Computed values

AlZr$_{3}$N (space group Cmcm, #63) (+1% uniaxial strain along [010]) was studied in DFT-HSE06, where its average DOS within approximately ±0.2 eV of the Fermi level equals 0.390 states/eV per atom.
NiTiC$_{2}$ (space group P4/nmm, #129) was studied in DFT-HSE06, where its average DOS within approximately ±0.2 eV of the Fermi level equals 0.249 states/eV per atom.
Within DFT-r2SCAN, PbSnZn$_{2}$Sb$_{4}$ (space group I$\bar{4}$, #82) (at 1.5 GPa) is found to have an average DOS within approximately ±0.2 eV of the Fermi level of 0.045 states/eV per atom.
Within r2SCAN-L, Co$_{6}$N (space group P$\bar{3}$1m, #162) is found to have an average DOS within approximately ±0.2 eV of the Fermi level of 1.087 states/eV per atom, a spin polarisation of the electronic states near the Fermi level of -52.26 % and a highest spin moment of any atom of 1.631 μ_B.
TaS$_{2}$ (space group R$\bar{3}$m, #166) was studied in DFT (LDA), where its average DOS within approximately ±0.2 eV of the Fermi level equals 0.475 states/eV per atom and its mean carrier speed at the Fermi energy equals 5.455 10⁵ m/s.
Within rev-vdW-DF2, the V$_{3}$C$_{2}$ (0001) surface (space group R$\bar{3}$c, #167) (9.1 Å film) is found to have an average DOS within approximately ±0.2 eV of the Fermi level of 0.863 states/eV per atom.
Within DFT-r2SCAN, MoHfN$_{2}$ (space group P$\bar{6}$m2, #187) is found to have an average DOS within approximately ±0.2 eV of the Fermi level of 0.354 states/eV per atom.
ScBr2I (space group P63/mmc) was studied in DFT-r2SCAN, where its average DOS within approximately ±0.2 eV of the Fermi level equals 0.745 states/eV per atom.
Within LAK, Hf4AlB2Te (space group P-6m2) is found to have an average DOS within approximately ±0.2 eV of the Fermi level of 0.390 states/eV per atom.
Within MS2, Bi$_{2}$Cd$_{2}$Sr (space group P$\bar{3}$m1, #164) is found to have an average DOS within approximately ±0.2 eV of the Fermi level of 0.057 states/eV per atom.
the Au$_{3}$Ti$_{2}$ (100) surface (space group P4/nmm, #129) (6.7 Å film) was studied in DFT-r2SCAN, where its average DOS within approximately ±0.2 eV of the Fermi level equals 0.641 states/eV per atom, its spin polarisation of the electronic states near the Fermi level equals 17.53 % and its highest spin moment of any atom equals 1.254 μ_B.
Ga$_{2}$PtBa (space group R$\bar{3}$m, #166) was studied in rev-vdW-DF2, where its average DOS within approximately ±0.2 eV of the Fermi level equals 0.809 states/eV per atom and its mean carrier speed at the Fermi energy equals 4.454 10⁵ m/s.
Within rev-vdW-DF2, Al$_{4}$Ta$_{3}$ (space group Immm, #71) is found to have an average DOS within approximately ±0.2 eV of the Fermi level of 0.507 states/eV per atom.
As measured, unstrained Mn3Ge (Pm-3m) has an ordered moment of 0.87 μB (powder, for Mn, saturation magnetisation per Mn). L12 Mn$_{3}$Ge (+1% biaxial strain in the (001) plane) was studied in DFT-HSE06, where its average DOS within approximately ±0.2 eV of the Fermi level equals 0.574 states/eV per atom, its spin polarisation of the electronic states near the Fermi level equals -53.27 % and its highest spin moment of any atom equals 4.345 μ_B.
Within DFT (LDA), Al$_{3}$CoPt$_{2}$ (space group P4/mmm, #123) is found to have an average DOS within approximately ±0.2 eV of the Fermi level of 0.515 states/eV per atom.
hexagonal NiSe was studied in r2SCAN+SOC, where its average DOS within approximately ±0.2 eV of the Fermi level equals 0.570 states/eV per atom.